Values from experiment

composition	unit cell volume (measured)
ScPt (Pm-3m, 2 atoms per cell, diffraction)	34.9 Å³, or 17.45 Å³ per atom
LuRh4B4 (I41/acd, 72 atoms per cell)	822 Å³, or 11.42 Å³ per atom